We ran r2SCAN on TaVWRe (space group F-43m) and found that its cell volume per atom is 15.3 Å3/atom.

We ran r2SCAN on LuPtSn (space group P-62m) and found that its cell volume per atom is 20.8 Å3/atom.

We ran r2SCAN on YPd3Al2 (space group P6_3/mmc) and found that its cell volume per atom is 17.2 Å3/atom.

When ZnAlAsS (space group R3m) is calculated with r2SCAN, the cell volume per atom is 21.3 Å3/atom.

When W7Co6 (space group R-3m) ((10-10) biaxial strain, ε = -2.4%) is calculated with EAM (force field), the cell volume per atom is 13.8 Å3/atom.

When columbite CoNb2O6 is calculated with r2SCAN+rVV10, the cell volume per atom is 11.2 Å3/atom. Experimentally, it has a volume of 11.32 Å³/atom (diffraction).

When CsIrTe2 (space group P-3m1) is calculated with SevenNet-l3i5 (machine-learned potential), the cell volume per atom is 32.1 Å3/atom.

We ran AM05 on NaO (space group P6_3/mmc) (under 4.5 GPa) and found that its cell volume per atom is 11.6 Å3/atom. Experiment gives NaO (P-62m) at ambient pressure a volume of 12.40 Å³/atom (diffraction).

When Pd2Pt6In (space group Imm2) is calculated with SevenNet-0 (machine-learned potential), the cell volume per atom is 16.1 Å3/atom.

When Mg6Rh5Bi (space group Immm) is calculated with r2SCAN, the cell volume per atom is 16.0 Å3/atom.

When zircon LuVO4 (-0.5% strain applied along the [110] axis) is calculated with r2SCAN, the cell volume per atom is 12.8 Å3/atom. In the lab, unstrained LuVO4 (I41/amd) shows a volume of 12.80 Å³/atom (298 K, diffraction).

We ran r2SCAN on Mg3SeS2 (space group P-3m1) and found that its cell volume per atom is 18.6 Å3/atom.